First-principles data

| crystal | space group | case | functional | formation energy [eV per atom] | expt. |
|---|---|---|---|---|---|
| Zr₅V₂H₁₃ | I4̄m2 | - | r2SCAN | -0.51 | - |
| NaLiTa₂O₆ | R3 | spin polarisation off | r2SCAN | -2.87 | - |
| Fe₃Cu₄In | Pmmm | - | PBEsol | 0.16 | - |
| TaNbP₂ | P4/mmm | - | PET-OMAD-S (machine-learned potential) | -0.59 | - |
| ScHO | I4₁md | - | r2SCAN | -2.24 | - |
| Pb₃Ti₂SiO₉ | P4/mmm | - | MACE-MPA-0 (machine-learned potential) | -2.27 | - |
| YPt₅ | P6/mmm | - | PBEsol | -0.66 | - |
| SrAcMnFeO₆ | F4̄3m | - | r2SCAN+U | -2.73 | - |
| CaHf3Se6Cl2 | R-3m | - | r2SCAN | -1.83 | - |
| TiZnAl₂ | I4̄m2 | - | r2SCAN | -0.29 | TiZnAl2 (alloy, Pm-3m): formation enthalpy -140 kJ/mol, or -0.3628 eV/atom (300 K, direct drop calorimetry) |
| Rb₂Te₃ | Pnma | - | r2SCAN | -0.88 | - |
| B3P2N | Imm2 | - | PBE | -0.35 | - |